{"compound": "B7N5P2", "space_group": "R3m, no. 160", "method": "SevenNet-0 (machine-learned potential)", "minimum optical phonon frequency ω_min at the Γ point (imaginary modes negative) [cm^-1]": 109.0}
{"compound": "CdSiSr", "space_group": "P6_3/mmc, no. 194", "method": "HSE06", "minimum optical phonon frequency ω_min at the Γ point (imaginary modes negative) [cm^-1]": 70.05}
{"compound": "BiCsRb2", "space_group": "Fm-3m, no. 225", "method": "SG4", "minimum optical phonon frequency ω_min at the Γ point (imaginary modes negative) [cm^-1]": 37.94}
{"compound": "Ge8Si5Sn3", "space_group": "R3m, no. 160", "method": "PET-OMAD-S (machine-learned potential)", "minimum optical phonon frequency ω_min at the Γ point (imaginary modes negative) [cm^-1]": 25.76, "average κL at 300 K [W/m-K]": 13.16, "in-plane (⊥ c) lattice thermal conductivity at 300 K [W/m-K]": 16.05, "c-axis κ_lat at 300 K [W/m-K]": 7.373, "isotopically pure lattice thermal conductivity κ_pure at 300 K, averaged over x, y and z [W/m-K]": 14.50}
{"compound": "NiGeO3", "space_group": "R-3", "method": "r2SCAN", "minimum optical phonon frequency ω_min at the Γ point (imaginary modes negative) [cm^-1]": 179.0}
{"compound": "S4Se3Zn7", "space_group": "R3m, no. 160", "method": "PET-OMat-S (machine-learned potential)", "minimum optical phonon frequency ω_min at the Γ point (imaginary modes negative) [cm^-1]": 31.68, "average κL at 300 K [W/m-K]": 10.97, "in-plane (⊥ c) lattice thermal conductivity at 300 K [W/m-K]": 11.81, "c-axis κ_lat at 300 K [W/m-K]": 9.290, "isotopically pure lattice thermal conductivity κ_pure at 300 K, averaged over x, y and z [W/m-K]": 11.35}
{"compound": "P2V3Zr", "space_group": "I4mm, no. 107", "method": "HSE12s", "minimum optical phonon frequency ω_min at the Γ point (imaginary modes negative) [cm^-1]": 115.7}
{"compound": "As2AuBa2Ni", "space_group": "P-6m2, no. 187", "method": "PET-OMat-S (machine-learned potential)", "minimum optical phonon frequency ω_min at the Γ point (imaginary modes negative) [cm^-1]": 53.06}
{"compound": "Al3In2P5", "space_group": "I-4m2, no. 119", "system": "at p = 3 GPa", "method": "HISS", "minimum optical phonon frequency ω_min at the Γ point (imaginary modes negative) [cm^-1]": 64.53}
{"compound": "S2Se2Sn5Te", "space_group": "R3m, no. 160", "system": "(10-10)-plane biaxial strain: +2.4%", "method": "PET-OMat-S (machine-learned potential)", "minimum optical phonon frequency ω_min at the Γ point (imaginary modes negative) [cm^-1]": 25.65}
{"compound": "NiAs-type titanium monosulfide", "method": "HISS", "minimum optical phonon frequency ω_min at the Γ point (imaginary modes negative) [cm^-1]": 266.6}
{"compound": "Sc3N2", "space_group": "R-3m", "method": "PBEsol", "minimum optical phonon frequency ω_min at the Γ point (imaginary modes negative) [cm^-1]": 138.8}
{"compound": "CrAg3Se4", "space_group": "P-43m", "method": "HSE06", "remark": "doubtful: the cell isn't fully relaxed", "minimum optical phonon frequency ω_min at the Γ point (imaginary modes negative) [cm^-1]": 23.73}
{"compound": "Cs2MgPbSe4", "space_group": "I-42m, no. 121", "method": "PBEsol+D3", "minimum optical phonon frequency ω_min at the Γ point (imaginary modes negative) [cm^-1]": 52.80}
{"compound": "Cs2TiBr6", "space_group": "Fm-3m", "method": "r2SCAN", "minimum optical phonon frequency ω_min at the Γ point (imaginary modes negative) [cm^-1]": 38.38, "average electronic part of the relative permittivity": 3.545, "long-wavelength refractive index n∞ averaged over polarisation directions": 1.883, "optical anisotropy Δn (ne − no)": 0.000}
{"compound": "pyrite-type germanium dioxide", "method": "MACE-MPA-0 (machine-learned potential)", "minimum optical phonon frequency ω_min at the Γ point (imaginary modes negative) [cm^-1]": 165.2}
{"compound": "CoPd3", "space_group": "P4/mmm, no. 123", "method": "CHGNet 0.3.0 (machine-learned potential)", "minimum optical phonon frequency ω_min at the Γ point (imaginary modes negative) [cm^-1]": 65.77}
{"compound": "Mg3S3Se2Zn2", "space_group": "R3m, no. 160", "system": "keeping the Cd3Zn2S3Se2 lattice", "method": "r2SCAN", "minimum optical phonon frequency ω_min at the Γ point (imaginary modes negative) [cm^-1]": 37.31, "average electronic part of the relative permittivity": 4.696, "long-wavelength refractive index n∞ averaged over polarisation directions": 2.167, "optical anisotropy Δn (ne − no)": -0.069}
{"compound": "CdHgS3SeZn2", "space_group": "Pm, no. 6", "system": "(001)-plane biaxial strain: -2.4%", "method": "HSE06", "minimum optical phonon frequency ω_min at the Γ point (imaginary modes negative) [cm^-1]": 27.74}
{"compound": "BiLi2Rb", "space_group": "R3m, no. 160", "method": "PBEsol", "minimum optical phonon frequency ω_min at the Γ point (imaginary modes negative) [cm^-1]": 36.84}
{"compound": "sinoite (disilicon dinitride oxide)", "method": "PBEsol", "minimum optical phonon frequency ω_min at the Γ point (imaginary modes negative) [cm^-1]": 177.9, "average κL at 300 K [W/m-K]": 76.66, "isotopically pure lattice thermal conductivity κ_pure at 300 K, averaged over x, y and z [W/m-K]": 77.81}
{"compound": "B2CdO6Si", "space_group": "R-3, no. 148", "method": "HSE06", "minimum optical phonon frequency ω_min at the Γ point (imaginary modes negative) [cm^-1]": 145.7}
{"compound": "CoIn2Cu", "space_group": "P4/mmm", "method": "optPBE-vdW", "remark": "not the ground state", "minimum optical phonon frequency ω_min at the Γ point (imaginary modes negative) [cm^-1]": 89.25}
{"compound": "Hf3SSe9Sn2", "space_group": "P3m1, no. 156", "method": "rVV10", "minimum optical phonon frequency ω_min at the Γ point (imaginary modes negative) [cm^-1]": 11.17}
{"compound": "AgAlMg2Te4", "space_group": "I-42m, no. 121", "system": "at p = 1.5 GPa", "method": "PET-MAD-S 1.6+D3(BJ) (machine-learned potential)", "minimum optical phonon frequency ω_min at the Γ point (imaginary modes negative) [cm^-1]": 31.63}
{"compound": "wolframite-type MgWO4", "space_group": "P2/c", "system": "+0.8% biaxial strain in the (001) plane", "experimental value": "unstrained MgWO4 (P2/c): refractive index 2.0478 (at 633 nm, middle principal value, prism coupler)", "method": "r2SCAN", "minimum optical phonon frequency ω_min at the Γ point (imaginary modes negative) [cm^-1]": 95.44, "average electronic part of the relative permittivity": 4.074, "long-wavelength refractive index n∞ averaged over polarisation directions": 2.018}
{"compound": "CIn6N2", "space_group": "C2/m, no. 12", "method": "MACE-MPA-0 (machine-learned potential)", "minimum optical phonon frequency ω_min at the Γ point (imaginary modes negative) [cm^-1]": 60.03}
{"compound": "dimanganese arsenide", "space_group": "P4/nmm, no. 129", "system": "keeping the Mn2Sb lattice", "method": "r2SCAN", "remark": "doubtful", "minimum optical phonon frequency ω_min at the Γ point (imaginary modes negative) [cm^-1]": 81.89}
{"compound": "AlC2Nb5", "space_group": "P-6m2, no. 187", "method": "PET-OMAD-S (machine-learned potential)", "minimum optical phonon frequency ω_min at the Γ point (imaginary modes negative) [cm^-1]": -37.78}
{"compound": "AgCo3NbNi", "space_group": "R3m, no. 160", "system": "(0001)-plane biaxial strain: -0.75%", "method": "PBEsol", "minimum optical phonon frequency ω_min at the Γ point (imaginary modes negative) [cm^-1]": 131.2}
{"compound": "Ba4CuFeO6", "space_group": "C2/m, no. 12", "method": "r2SCAN", "minimum optical phonon frequency ω_min at the Γ point (imaginary modes negative) [cm^-1]": 73.26}
{"compound": "RuNiPtTi", "space_group": "F-43m", "method": "SOGGA", "minimum optical phonon frequency ω_min at the Γ point (imaginary modes negative) [cm^-1]": 90.07}